DFT results

At the DFT-r2SCAN level, Ca3AgIn12 (space group P4/mmm) shows an energy above hull of 49 meV/atom, a cohesive energy of 2.67 eV/atom, a states at Fermi level of 0.43 per eV per atom, an unenhanced Sommerfeld coefficient of 16.2 mJ/(mol K²) and a density of 6.63 g/cm³. According to DFT-r2SCAN, LaCoSn (space group C2/m) has an energy above hull of 170 meV/atom, a cohesive energy of 4.42 eV/atom, a states at Fermi level of 0.46 per eV per atom, an unenhanced Sommerfeld coefficient of 3.27 mJ/(mol K²), a density of 7.50 g/cm³ and a formation energy with spin-orbit coupling of -0.443 eV/atom. According to DFT-r2SCAN, cubic Co1 Hf1 Mn1 Zr1 (space group F-43m) has an energy above hull of 129 meV/atom, a cohesive energy of 5.14 eV/atom, a states at Fermi level of 0.39 per eV per atom, an unenhanced Sommerfeld coefficient of 3.68 mJ/(mol K²), a density of 10.05 g/cm³ and a formation energy with spin-orbit coupling of -0.148 eV/atom. At the DFT-r2SCAN level, tetragonal Ni3 Pt1 Si4 Zr2 (space group P-4m2) shows an energy above hull of 15 meV/atom, a cohesive energy of 5.84 eV/atom, a states at Fermi level of 0.40 per eV per atom, an unenhanced Sommerfeld coefficient of 9.4 mJ/(mol K²), a density of 7.84 g/cm³ and a formation energy with spin-orbit coupling of -0.871 eV/atom. At the DFT-r2SCAN level, monoclinic Al9 Ca2 Ni3 (space group C2/c) shows an energy above hull of 3 meV/atom, a cohesive energy of 4.10 eV/atom, a states at Fermi level of 0.19 per eV per atom, an unenhanced Sommerfeld coefficient of 6.2 mJ/(mol K²) and a density of 3.74 g/cm³. At the DFT-r2SCAN level, monoclinic Au5 Ge2 In2 (space group C2/m) shows an energy above hull of 80 meV/atom, a cohesive energy of 3.34 eV/atom, a states at Fermi level of 0.34 per eV per atom, an unenhanced Sommerfeld coefficient of 7.20 mJ/(mol K²), a density of 11.8 g/cm³ and a formation energy with spin-orbit coupling of -0.054 eV/atom. According to DFT-r2SCAN, Np2Co2In (space group P4/mbm) has an energy above hull of 50 meV/atom, a cohesive energy of 4.24 eV/atom, a states at Fermi level of 1.00 per eV per atom, an unenhanced Sommerfeld coefficient of 11.75 mJ/(mol K²), a density of 12.12 g/cm³ and a formation energy with spin-orbit coupling of -0.138 eV/atom. According to DFT-r2SCAN, orthorhombic Au1 Ga1 Sr1 (space group Imm2) has an energy above hull of 0.0 meV/atom, a cohesive energy of 3.41 eV/atom, a states at Fermi level of 0.49 per eV per atom, an unenhanced Sommerfeld coefficient of 3.51 mJ/(mol K²), a density of 8.21 g/cm³ and a formation energy with spin-orbit coupling of -0.737 eV/atom. At the DFT-r2SCAN level, orthorhombic In3 La7 (space group Immm) shows an energy above hull of 9 meV/atom, a cohesive energy of 3.92 eV/atom, a states at Fermi level of 0.99 per eV per atom, an unenhanced Sommerfeld coefficient of 23.3 mJ/(mol K²) and a density of 6.70 g/cm³. At the DFT-r2SCAN level, Ca2Rh4GaGe3 (space group P-4m2) shows an energy above hull of 38 meV/atom, a cohesive energy of 4.85 eV/atom, a states at Fermi level of 0.43 per eV per atom, an unenhanced Sommerfeld coefficient of 10.1 mJ/(mol K²) and a density of 7.27 g/cm³. At the DFT-r2SCAN level, Ta8Sn (space group I4/mmm) shows an energy above hull of 60 meV/atom, a cohesive energy of 7.45 eV/atom, a states at Fermi level of 0.96 per eV per atom, an unenhanced Sommerfeld coefficient of 20.43 mJ/(mol K²), a density of 15.68 g/cm³ and a formation energy with spin-orbit coupling of -0.020 eV/atom. According to DFT-r2SCAN, tetragonal Ag2 La1 Zn4 (space group I4/mmm) has an energy above hull of 34 meV/atom, a cohesive energy of 2.47 eV/atom, a states at Fermi level of 0.30 per eV per atom, an unenhanced Sommerfeld coefficient of 4.97 mJ/(mol K²) and a density of 8.09 g/cm³. According to DFT-r2SCAN, Mg2Rh3Ga2 (space group C2/m) has an energy above hull of 108 meV/atom, a cohesive energy of 4.21 eV/atom, a states at Fermi level of 0.41 per eV per atom, an unenhanced Sommerfeld coefficient of 6.79 mJ/(mol K²) and a density of 7.66 g/cm³. At the DFT-r2SCAN level, Sc4SiSb (space group C2/c) shows an energy above hull of 111 meV/atom, a cohesive energy of 4.59 eV/atom, a states at Fermi level of 0.76 per eV per atom, an unenhanced Sommerfeld coefficient of 10.74 mJ/(mol K²), a density of 4.19 g/cm³ and a formation energy with spin-orbit coupling of -0.698 eV/atom. At the r2SCAN+rVV10 level, orthorhombic As2 La5 Si2 (space group Cmce) shows an energy above hull of 13 meV/atom, a cohesive energy of 5.30 eV/atom, a states at Fermi level of 0.74 per eV per atom, an unenhanced Sommerfeld coefficient of 15.66 mJ/(mol K²) and a density of 6.00 g/cm³. According to DFT-r2SCAN, tetragonal Ni4 Zn5 (space group I4/mmm) has an energy above hull of 88 meV/atom, a cohesive energy of 3.04 eV/atom, a states at Fermi level of 0.52 per eV per atom, an unenhanced Sommerfeld coefficient of 10.98 mJ/(mol K²) and a density of 8.73 g/cm³. At the r2SCAN+rVV10 level, monoclinic Cr1 K2 Pu2 Se6 (space group C2/m) shows an energy above hull of 64 meV/atom, a cohesive energy of 4.13 eV/atom, a states at Fermi level of 0.60 per eV per atom, an unenhanced Sommerfeld coefficient of 15.6 mJ/(mol K²), a density of 5.60 g/cm³ and a formation energy with spin-orbit coupling of -1.478 eV/atom. According to r2SCAN+rVV10, cubic Br3 Cs1 Hg1 (space group Pm-3m) has an energy above hull of 15 meV/atom, a cohesive energy of 2.36 eV/atom, a states at Fermi level of 0.14 per eV per atom, an unenhanced Sommerfeld coefficient of 1.65 mJ/(mol K²), a density of 5.57 g/cm³ and a formation energy with spin-orbit coupling of -1.166 eV/atom. At the DFT-r2SCAN level, orthorhombic In4 La2 Pt3 (space group Pnma) shows an energy above hull of 0.0 meV/atom, a cohesive energy of 4.79 eV/atom, a states at Fermi level of 0.44 per eV per atom, an unenhanced Sommerfeld coefficient of 9.36 mJ/(mol K²), a density of 10.62 g/cm³ and a formation energy with spin-orbit coupling of -0.937 eV/atom. At the r2SCAN+rVV10 level, monoclinic Au1 Ni1 Te4 (space group P2/m) shows an energy above hull of 25 meV/atom, a cohesive energy of 3.26 eV/atom, a states at Fermi level of 0.50 per eV per atom, an unenhanced Sommerfeld coefficient of 7.08 mJ/(mol K²), a density of 8.52 g/cm³ and a formation energy with spin-orbit coupling of -0.131 eV/atom. According to DFT-r2SCAN, CaScAu4Ga2 (space group R-3m) has an energy above hull of 116 meV/atom, a cohesive energy of 3.77 eV/atom, a states at Fermi level of 0.38 per eV per atom, an unenhanced Sommerfeld coefficient of 7.12 mJ/(mol K²), a density of 10.96 g/cm³ and a formation energy with spin-orbit coupling of -0.600 eV/atom. At the DFT-r2SCAN level, orthorhombic Cu1 K1 Mn1 S1 Se2 (space group Cmcm) shows an energy above hull of 45 meV/atom, a cohesive energy of 3.47 eV/atom, a states at Fermi level of 0.34 per eV per atom, an unenhanced Sommerfeld coefficient of 4.86 mJ/(mol K²) and a density of 4.44 g/cm³. According to DFT-r2SCAN, Mg2Ru2Ga (space group P4/mbm) has an energy above hull of 68 meV/atom, a cohesive energy of 3.93 eV/atom, a states at Fermi level of 0.56 per eV per atom, an unenhanced Sommerfeld coefficient of 6.60 mJ/(mol K²) and a density of 6.33 g/cm³. According to DFT-r2SCAN, rhombohedral C1 Hf1 Te1 Zr1 (space group R3m) has an energy above hull of 75 meV/atom, a cohesive energy of 6.47 eV/atom, a states at Fermi level of 0.16 per eV per atom, an unenhanced Sommerfeld coefficient of 1.52 mJ/(mol K²), a density of 9.51 g/cm³ and a formation energy with spin-orbit coupling of -0.982 eV/atom. At the DFT-r2SCAN level, MgWB4 (space group P6/mmm) shows an energy above hull of 46 meV/atom, a cohesive energy of 6.00 eV/atom, a states at Fermi level of 0.13 per eV per atom, an unenhanced Sommerfeld coefficient of 1.86 mJ/(mol K²), a density of 7.70 g/cm³ and a formation energy with spin-orbit coupling of -0.253 eV/atom. According to DFT-r2SCAN, tetragonal Ag1 Al2 Pd1 (space group P4/mmm) has an energy above hull of 84 meV/atom, a cohesive energy of 3.98 eV/atom, a states at Fermi level of 0.20 per eV per atom, an unenhanced Sommerfeld coefficient of 1.88 mJ/(mol K²) and a density of 7.42 g/cm³. At the DFT-r2SCAN level, monoclinic La1 S4 Sc2 Y1 (space group P2/m) shows an energy above hull of 51 meV/atom, a cohesive energy of 5.68 eV/atom, a states at Fermi level of 0.50 per eV per atom, an unenhanced Sommerfeld coefficient of 9.36 mJ/(mol K²) and a density of 4.54 g/cm³. At the DFT-r2SCAN level, rhombohedral C2 Ga1 Nb4 (space group R-3m) shows an energy above hull of 71 meV/atom, a cohesive energy of 6.81 eV/atom, a states at Fermi level of 0.44 per eV per atom, an unenhanced Sommerfeld coefficient of 7.21 mJ/(mol K²) and a density of 7.69 g/cm³. According to DFT-r2SCAN, tetragonal Ga2 Th1 (space group I41/amd) has an energy above hull of 0.0 meV/atom, a cohesive energy of 4.61 eV/atom, a states at Fermi level of 0.13 per eV per atom, an unenhanced Sommerfeld coefficient of 0.93 mJ/(mol K²), a density of 9.27 g/cm³ and a formation energy with spin-orbit coupling of -0.747 eV/atom. Experiment gives it a formation enthalpy of -165.3 kJ/mol (298.15 K, high-temperature gallium solution calorimetry). At the DFT-r2SCAN level, tetragonal In1 Sn3 Zr12 (space group P4/mmm) shows an energy above hull of 22 meV/atom, a cohesive energy of 5.40 eV/atom, a states at Fermi level of 0.81 per eV per atom, an unenhanced Sommerfeld coefficient of 30.4 mJ/(mol K²), a density of 7.29 g/cm³ and a formation energy with spin-orbit coupling of -0.370 eV/atom. At the DFT-r2SCAN level, orthorhombic In1 Ni1 Zr1 (space group Pmma) shows an energy above hull of 0.0 meV/atom, a cohesive energy of 4.74 eV/atom, a states at Fermi level of 0.37 per eV per atom, an unenhanced Sommerfeld coefficient of 2.61 mJ/(mol K²) and a density of 8.22 g/cm³. At the DFT-r2SCAN level, monoclinic Au2 Ba2 Ge1 (space group C2/m) shows an energy above hull of 46 meV/atom, a cohesive energy of 3.69 eV/atom, a states at Fermi level of 0.37 per eV per atom, an unenhanced Sommerfeld coefficient of 4.40 mJ/(mol K²), a density of 7.98 g/cm³ and a formation energy with spin-orbit coupling of -0.731 eV/atom.